Calculated properties

compound & space group & method & remark & result & observed \\
\hline
Fe5Mn3Ti4 & P-6m2 & DFT (r2SCAN) & - & largest atomic moment 2.64 μB; magnetisation 0.76 T; size of the spin polarisation at Fermi level 0.00 % & - \\
Mo3GaO6 & R-3 & DFT (r2SCAN) & - & largest atomic moment 0.48 μB; magnetisation 0.00 T; lead of parallel spins over the best other order -49 meV per magnetic atom & - \\
MnK2O4 & Pnma & r2SCANh & the magnetic order is undecided & largest atomic moment 0.78 μB; magnetisation 0.10 T; lead of parallel spins over the best other order 0.0 meV per magnetic atom & - \\
NiIr2O6 & P321 & DFT (r2SCAN) & - & largest atomic moment 1.02 μB; magnetisation 0.22 T; size of the spin polarisation at Fermi level 19 %; lead of parallel spins over the best other order -20 meV per magnetic atom & - \\
Mn4N3 & P4/mmm & DFT (r2SCAN) & - & largest atomic moment 3.38 μB; magnetisation 0.09 T; size of the spin polarisation at Fermi level 26 %; lead of parallel spins over the best other order -211 meV per magnetic atom & - \\
Ni7Pd5 & C2/m & DFT (r2SCAN) & - & largest atomic moment 1.03 μB; magnetisation 0.57 T; size of the spin polarisation at Fermi level 72 %; lead of parallel spins over the best other order 22 meV per magnetic atom & - \\
AgCo2Zr & P3 & DFT (r2SCAN) & the magnetic order is undecided & largest atomic moment 1.78 μB; magnetisation 0.43 T; size of the spin polarisation at Fermi level 3 %; lead of parallel spins over the best other order 0.0 meV per magnetic atom & - \\
La4O & Pm-3m & r2SCAN+rVV10 & - & largest atomic moment 0.08 μB; magnetisation 0.03 T; size of the spin polarisation at Fermi level 7 % & - \\
Ruddlesden-Popper FeSr2O4 & - & DFT (r2SCAN) & the magnetic order is undecided & largest atomic moment 3.14 μB; magnetisation 0.49 T; size of the spin polarisation at Fermi level 35 %; lead of parallel spins over the best other order 1 meV per magnetic atom & ordered moment 2.65 μB (for Fe, 1.8 K, neutron powder diffraction) \\
SnCuRu2 & Pma2 & DFT (r2SCAN) & the magnetic order is undecided & largest atomic moment 0.27 μB; magnetisation 0.01 T; size of the spin polarisation at Fermi level 0.00 %; lead of parallel spins over the best other order 1 meV per magnetic atom & - \\
CuMn4Li3P4 & P-42m & DFT (r2SCAN) & - & largest atomic moment 3.88 μB; magnetisation 0.00 T; lead of parallel spins over the best other order -520 meV per magnetic atom & - \\
Ni2La2O5 & C2/c & r2SCAN+U & - & largest atomic moment 1.62 μB; magnetisation 0.00 T; lead of parallel spins over the best other order -25 meV per magnetic atom & - \\
Co2Pd14S7 & Fmm2 & DFT (r2SCAN) & - & largest atomic moment 1.99 μB; magnetisation 0.00 T; size of the spin polarisation at Fermi level 0.00 %; lead of parallel spins over the best other order -7 meV per magnetic atom & - \\
murdochite-type MnMg6O8 & - & DFT (r2SCAN) & - & largest atomic moment 2.55 μB; magnetisation 0.00 T; lead of parallel spins over the best other order -3 meV per magnetic atom & - \\
Fe2O3 & C2/m & r2SCAN+U & - & largest atomic moment 3.96 μB; magnetisation 0.53 T; lead of parallel spins over the best other order -271 meV per magnetic atom & Fe2O3 (hematite, R-3c): ordered moment 4.9 μB (for Fe, bulk); Fe2O3 (maghemite): saturation magnetisation 0.52 T \\
SnCdMn2 & I4/mmm & r2SCAN+rVV10 & - & largest atomic moment 3.83 μB; magnetisation 0.00 T; size of the spin polarisation at Fermi level 0.00 %; lead of parallel spins over the best other order -72 meV per magnetic atom & - \\
TaGa2Se5 & P63/mmc & r2SCAN+rVV10 & the magnetic order is undecided & largest atomic moment 0.15 μB; magnetisation 0.02 T; size of the spin polarisation at Fermi level 23 %; lead of parallel spins over the best other order 1 meV per magnetic atom & - \\
Ti2Cu3TlS5 & P21/m & DFT (PBEsol) & the magnetic order is undecided & largest atomic moment 0.69 μB; magnetisation 0.12 T; size of the spin polarisation at Fermi level 52 %; lead of parallel spins over the best other order 1 meV per magnetic atom & - \\
SnAuPt4CoCa & Pmmn & DFT (r2SCAN) & - & largest atomic moment 2.10 μB; magnetisation 0.00 T; size of the spin polarisation at Fermi level 0.00 %; lead of parallel spins over the best other order -36 meV per magnetic atom & - \\
Ti3Ni20P6 & R3m & DFT (r2SCAN) & the magnetic order is undecided & largest atomic moment 0.48 μB; magnetisation 0.09 T; size of the spin polarisation at Fermi level 9 % & - \\
Cu3PdO4 & Cmmm & r2SCAN+U & the magnetic order is undecided & largest atomic moment 0.67 μB; magnetisation 0.00 T; lead of parallel spins over the best other order -23 meV per magnetic atom & - \\
La4Tl3 & R-3 & DFT (r2SCAN) & - & largest atomic moment 0.47 μB; magnetisation 0.00 T; size of the spin polarisation at Fermi level 0.00 %; lead of parallel spins over the best other order -32 meV per magnetic atom & - \\
Fe4O5 & Cmcm & r2SCAN+U & - & largest atomic moment 3.89 μB; magnetisation 0.00 T; lead of parallel spins over the best other order -93 meV per magnetic atom & - \\
Heusler Rh2MnGe & Fm-3m & DFT (r2SCAN) & - & largest atomic moment 3.88 μB; magnetisation 1.06 T; size of the spin polarisation at Fermi level 85 %; lead of parallel spins over the best other order 152 meV per magnetic atom & saturation moment per atom 1.155 μB (saturation magnetisation) \\
LaCa2Se & P4/nmm & DFT (r2SCAN) & the magnetic order is undecided & largest atomic moment 0.09 μB; magnetisation 0.00 T; size of the spin polarisation at Fermi level 0.00 %; lead of parallel spins over the best other order -6 meV per magnetic atom & - \\
NiFe2Si3 & Cmmm & DFT (r2SCAN) & - & largest atomic moment 0.98 μB; magnetisation 0.35 T; size of the spin polarisation at Fermi level 48 %; lead of parallel spins over the best other order 17 meV per magnetic atom & - \\
W2TiO6 & Pbcn & r2SCAN+U & - & largest atomic moment 0.87 μB; magnetisation 0.00 T; lead of parallel spins over the best other order -60 meV per magnetic atom & - \\
V6O13 & C2/m & DFT (r2SCAN) & the magnetic order is undecided & largest atomic moment 0.75 μB; magnetisation 0.22 T; size of the spin polarisation at Fermi level 100 %; lead of parallel spins over the best other order 1 meV per magnetic atom & - \\